Calculated properties

| crystal | symmetry | system | experimental value | theory | remark | result |
|---|---|---|---|---|---|---|
| CsNa2BiBr6 | R3 | +2.4% biaxial strain in the (0001) plane, other dimensions held | - | DFT-PBEsol | - | theoretical Eg (direct) 3.629 eV |
| YScCu₂O₂Te₂ | P4mm | - | - | M11 | - | theoretical Eg (direct) 6.821 eV |
| CdAlSbS | R3m | - | - | r2SCAN+SOC | - | theoretical Eg (direct) 0.471 eV |
| Hg2Ge2P3Sb | C2 | on the lattice of Hg2Ge2P3As | - | DFT-HSE06 | - | theoretical Eg (direct) 0.601 eV |
| NiAs-type MgSe | - | - | MgSe (zinc blende, F-43m): band gap = 4.05 eV (300 K) | DFT-HSE06 | - | theoretical Eg (direct) 3.408 eV |
| C₄H₁₆Cl₆N₂Pt | Immm | - | - | GW (G0W0@r2SCAN) | - | theoretical Eg (direct) 5.075 eV |
| K₂AgSbO₄ | I4̄ | under biaxial strain of -2% in the (001) plane | - | DD-r2SCANH | - | theoretical Eg (direct) 3.857 eV |
| In5Al3PSb7 | Pmm2 | on the lattice of Ga5Al3PSb7 | - | DFT-r2SCAN | - | theoretical Eg (direct) 0.676 eV |
| ordered In₀.₇₅Al₀.₂₅Sb₀.₃₇₅As₀.₆₂₅ | R3m | at p = 4 GPa | - | DFT-HSE06 | - | theoretical Eg (direct) 0.270 eV |
| ordered BeAs₀.₅P₃.₅ | P1 | - | - | SOGGA11-X | doubtful: the step to a band edge, which was taken from another method's bands, may not hold here | theoretical Eg (direct) 1.911 eV |
| Ca₂LaTaO₆(010) surface | C2/m | thickness t = 11.7 Å | - | HISS | - | theoretical Eg (direct) 4.764 eV |
| Sr₂H₄SeS₃ | Cm | - | - | optB86b-vdW | - | theoretical Eg (direct) 3.373 eV |
| LiLuOS | P4/nmm | - | - | DFT-HSE06 | - | theoretical Eg (direct) 3.956 eV |
| Sr₂GeNAs(010) surface | P2₁/m | thickness t = 5.9 Å | - | DFT-HSE06 | - | theoretical Eg (direct) 0.890 eV |
| CuZn₂AlS₄ | I4̄ | - | - | AM05 | - | theoretical Eg (direct) 1.700 eV |
| ordered Zn₂Se₀.₅S₀.₅Po | I4̄ | uniaxial [110] strain of +3%, laterally clamped | - | r2SCAN+SOC | - | theoretical Eg (direct) 0.307 eV |
| HfAl2F8 | C2/m | +1% biaxial strain in the (010) plane | - | DD-PBE0 | - | theoretical Eg (direct) 5.853 eV |
| MgAl₂GeN₄ | I4̄2m | - | - | DFT-r2SCAN | - | theoretical Eg (direct) 3.956 eV |
| ordered ZnIn₀.₅Al₁.₅O₄ | R3̄m | - | - | GW (G0W0@HSE06) | - | theoretical Eg (direct) 5.683 eV |
| YAgSe2 | P-421m | - | - | DFT-HSE06 | - | theoretical Eg (direct) 1.879 eV |
| fluorite-type SrCl₂ | Fm3̄m | uniaxial [110] strain of -2.4%, laterally clamped | unstrained SrCl2 (Fm-3m): band gap = 7.5 eV (Cl K and L2) | HSE06+D3 | - | theoretical Eg (direct) 6.793 eV; energy relative to the unstrained structure 3.356 meV atom⁻¹; uniaxial stress (+ tensile, − compressive) -1.396 GPa |
| Rb₂YScSe₄ | P2/m | +2.4% uniaxial deformation along [001] | - | MS2 | - | theoretical Eg (direct) 1.949 eV |
| Li₂MgTiO₄(100) surface | I4̄m2 | thickness t = 6.0 Å | - | DFT-HSE06 | - | theoretical Eg (direct) 3.679 eV |
| CN | Pnnm | under biaxial strain of +0.5% in the (010) plane | - | PBEsol+D3(BJ) | - | theoretical Eg (direct) 4.510 eV |